Computed values

We ran HSE06 hybrid DFT on C₁₂H₁₆N₂NiO₈ (P1̄, #2) and found that its calculated band gap is 4.0 eV.

When CaAuIn₄ (Cmcm, #63) is calculated with r2SCAN meta-GGA, the states at Fermi level with spin-orbit coupling is 0.25 per eV per atom.

We ran r2SCAN+rVV10 on Sn₂Se₃ (Pnma, #62) and found that its mean electron mass is 0.56 electron masses.

When In₅Np₂Cl₁₂ (C2/m, #12) is calculated with r2SCAN+U, the volume is 29 Å³ per atom.

We ran r2SCAN meta-GGA on NaPr₂(SO₄)₂F₃ (C2/c, #15) and found that its bulk modulus is 93 GPa.

We ran WC on zinc-blende BN ([110]–[001] shear strain: +0.75%) and found that its calculated smallest direct gap is 8.681 eV. As measured, BN (hexagonal (h-BN), P63/mmc) has a smallest direct gap of 6.4 eV (film, 300 K, photocurrent spectroscopy).

When CsNi3ScHf2Te6 (P31m) is calculated with r2SCAN meta-GGA, the volume is 34 Å³ per atom.

When RbNa₂LiH₄ (Cmcm, #63) is calculated with r2SCAN meta-GGA, the nearest neighbours (Li–H) is 1.84 Å, the nearest neighbours (Na–H) is 2.32 Å and the nearest neighbours (Rb–H) is 2.92 Å.